Computed values

PbAt2 [R-3m] by r2SCAN+rVV10+SOC => calculated band gap 0.62 eV
SrAg2GeSe4 [I-4] by HSE06 => calculated band gap 1.61 eV
A-type lanthanum sesquioxide, +3% uniaxial deformation along [11-20], cell otherwise fixed by DD-RSH-CAM => calculated band gap 6.31 eV; vs experiment: unstrained La2O3 (P-3m1): band gap 5.5 eV (optical edge)
Pd$_{2}$NbZr$_{3}$(110) surface [P4/mmm, tetragonal], 9.5 Å thick by HSE06 => calculated band gap 0.00 eV
BaCa2(AsO4)2 [R-3] by GW (G₀W₀@r2SCAN) => calculated band gap 7.06 eV
C$_{4}$H$_{12}$Ag$_{2}$N$_{4}$O$_{8}$Pt [P2$_{1}$/c, monoclinic], at p = 0.5 GPa by DD-RSH-CAM => calculated band gap 5.19 eV
VAlMg$_{2}$O$_{6}$ [R3, rhombohedral] by r2SCAN => calculated band gap 2.31 eV
C$_{13}$H$_{12}$Cl$_{2}$N$_{2}$OZn [P-1, triclinic] by HSE06 => calculated band gap 2.90 eV
AlZn$_{2}$Ti$_{3}$ [P4/mmm, tetragonal] by r2SCAN+SOC => calculated band gap 0.00 eV
YTlSi$_{2}$O$_{6}$ [C2/c, monoclinic] by HSE06 => calculated band gap 5.41 eV
Mn$_{4}$HfAs$_{2}$ [P4$_{2}$/mnm, tetragonal] by HSE06 => calculated band gap 0.00 eV
Au$_{2}$Nb$_{2}$Sr [I4/mmm, tetragonal] by HSE06 => calculated band gap 0.00 eV
Ta$_{2}$Ti$_{2}$O$_{9}$ [Cmmm, orthorhombic] by HSE06 => calculated band gap 3.08 eV
VCsTe$_{2}$ [C2/c, monoclinic] by vdW-DF-cx => calculated band gap 0.00 eV
Tl2PbMo2O8 [R-3m] by r2SCAN => calculated band gap 3.60 eV
InCuPdZr [F-43m, cubic], using the TiPdCuIn cell parameters by LAK => calculated band gap 0.00 eV
Sr2Pt2In [C2/c] by r2SCAN => calculated band gap 0.00 eV
NpIn$_{2}$Br$_{3}$F$_{3}$ [Imm2, orthorhombic] by HSE06 => calculated band gap 0.00 eV
VWTe$_{4}$ [R3m, rhombohedral] by HSEsol => calculated band gap 0.39 eV
CdSiPBi [I2$_{1}$2$_{1}$2$_{1}$, orthorhombic] by mBJ => calculated band gap 0.35 eV
C$_{32}$H$_{37}$BrO$_{5}$ [P1, triclinic] by r2SCAN+rVV10 => calculated band gap 2.93 eV
ordered MnGa$_{0.5}$Al$_{0.5}$ [Pmmm, orthorhombic] by r2SCAN => calculated band gap 0.00 eV
hexagonal diyttrium dioxide sulfide by HSE06 => calculated band gap 4.15 eV; vs experiment: band gap 4.7 eV
skutterudite Co2Ge3Te3 [R-3] by HSE06 => calculated band gap 1.10 eV; vs experiment: band gap 0.77 eV (n-type)
InDyTl$_{2}$I$_{6}$ [R3, rhombohedral] by r2SCAN+rVV10 (remark: 4f levels left out) => calculated band gap 2.64 eV
AlNi$_{9}$Hf$_{2}$ [P4/mmm, tetragonal] by r2SCAN => calculated band gap 0.00 eV
Zn$_{2}$CdCaSe$_{4}$ [I-4, tetragonal] by HSE06 => calculated band gap 2.40 eV
NiZn$_{2}$PoO$_{6}$ [C2/c, monoclinic] by HSE06 => calculated band gap 0.67 eV
CdSnSeTe [P2$_{1}$/m, monoclinic], using the SnGeSeTe cell parameters by HSE06 => calculated band gap 0.00 eV
ZnIr$_{2}$HfLa [I-4m2, tetragonal] by r2SCAN => calculated band gap 0.00 eV
HfAgRbSeS$_{2}$ [P2$_{1}$/m, monoclinic] by HSE06 => calculated band gap 1.80 eV
Cs3SbSe3 [P213] by r2SCAN+rVV10 => calculated band gap 2.56 eV